r2SCAN run on CsNaS (P4/nmm) finished: hole effective mass (harmonic mean over directions) = 1.312 mₑ
PET-OMAD-S (machine-learned potential) run on YLaO₃ (P3m1, No. 156) finished: lowest ω_opt(Γ) (< 0 if imaginary) = 128.9 cm⁻¹
r2SCAN run on CeLa₂O₅ (Pbam, No. 55) finished: volume per atom = 14.6 A^3/atom
r2SCAN run on Ac₂SrO₄ (I4̄2d, No. 122) (remark: without LO-TO splitting) finished: highest-frequency Γ mode without LO–TO splitting = 461 cm⁻¹
PBEsol run on β-MoB₂ (R3̄m, No. 166), +1% biaxial strain in the (0001) plane finished: cell parameter a = 3.030 angstrom, lattice constant c = 20.70 angstrom, D_calc = 7.118 g/cm³, average nearest-neighbor distance = 1.940 angstrom, shortest bond length from Mo to its first coordination sphere = 2.209 angstrom, maximum first-shell bond length around molybdenum = 2.357 angstrom; vs experimental value: unstrained MoB2 (R-3m): a = 3.008, c = 20.886 Å (powder, 300 K, X-ray diffraction); unstrained MoB2 (rhomb, R-3m): density = 7.12 g/cm³
r²SCAN+rVV10 run on PbICl (P4/nmm, No. 129) finished: theoretical band gap = 3.04 eV
r2SCAN run on HfThSi (I4/mmm, No. 139) finished: volume per atom = 23.6 A^3/atom
r2SCAN run on Cr₂CuSe₂SCl (P4₁, No. 76) finished: average electron effective mass = 0.78 mₑ
PBEsol run on sinoite (Si₂N₂O), +3% uniaxial strain along [010] finished: total energy per atom referenced to zero strain = 7.031 meV per atom, stress along the uniaxial loading direction (positive for tension) = 6.546 GPa
rev-vdW-DF2 run on Bi₂ThTe (Cmcm, No. 63) finished: D_calc = 9.87 g/cm³, energy above the convex hull of competing phases = 22 meV per atom, DOS at EF = 0.17 per eV per atom
DD-r²SCANH with spin-orbit coupling run on Sn₃SeS₂ (P2₁3, No. 198) finished: theoretical band gap = 2.09 eV
PET-OMAD-S (machine-learned potential) run on delafossite CuYO₂ (R3̄m, No. 166) finished: GH = 54.13 GPa, Young's modulus E in the Hill approximation = 141.7 GPa, elastic tensor component C11 = 195.4 GPa, elastic tensor component C12 = 56.94 GPa, elastic tensor component C13 = 88.97 GPa, elastic tensor component C33 = 285.4 GPa